Calculated properties

crystal	symmetry	case	theory	calculated band gap [eV]	lab value
MnP-type MoAs	Pnma	ε_[010] = +1.5%, uniaxial	HSEsol	0.00	-
ZrFeIrAl	F-43m	-	HSE06	1.62	-
half-Heusler TiIrSb	-	-	r²SCAN	1.07	optical gap 2.4 eV (diffuse reflectance)
Rh₃SnTe₅	P2/m	-	HSE06	0.00	-
CaCr4(PO4)4	P1	-	HSE06	2.19	-
MgSO₄	I-4	(100) face, thickness t = 5.2 Å	HSE06	7.34	-
Ca₂Ga₂Se₂S₃	P-3m1	-	HSE06+D3	1.98	-
Sr₂CoAsN	P4/mmm	-	HSE06	0.00	-
Rb₂PdBr₄Cl₂	I4/mmm	-	r2SCAN+rVV10	0.50	-
L12 Fe₃Pt	Pm-3m	-1.5% (111) biaxial strain	r²SCAN	0.00	-
CsAgScCl₆	C2	-	r2SCAN+rVV10	0.55	-
V₂SiS₄	Fd-3m	-	HSE06	1.56	-